First-principles data

SrN6 (space group P21/m, monoclinic), +1.5% uniaxial strain along [100]; PBEsol; onset of strong absorption (10 per μm): 4.274 eV; reflectance at 589 nm: 13.54 %; refractive index at 589 nm: 2.164; extinction coefficient at 589 nm: 0.000; refractive index at 193 nm: 0.555; extinction coefficient at 193 nm: 1.746
spinel Ge3N4, -1.6% biaxial strain in the (110) plane; r2SCAN; onset of strong absorption (10 per μm): 4.484 eV; reflectance at 589 nm: 18.79 %; refractive index at 589 nm: 2.530; extinction coefficient at 589 nm: 0.000; refractive index at 193 nm: 3.124; extinction coefficient at 193 nm: 0.874; vs expt.: unstrained Ge3N4 (Fd-3m): refractive index = 2.4 (Brillouin scattering combined with laser ultrasonics)
Fr2NiH4 (space group I4/mmm, tetragonal), at 4.5 GPa; HSE06; onset of strong absorption (10 per μm): 4.146 eV; reflectance at 589 nm: 9.718 %; refractive index at 589 nm: 1.906; extinction coefficient at 589 nm: 0.000; refractive index at 193 nm: 1.652; extinction coefficient at 193 nm: 0.546
CaSn2S3 (space group P-3m1), at 1.5 GPa; r2SCAN; onset of strong absorption (10 per μm): 2.019 eV; reflectance at 589 nm: 38.29 %; refractive index at 589 nm: 4.168; extinction coefficient at 589 nm: 0.554; refractive index at 193 nm: 1.143; extinction coefficient at 193 nm: 2.054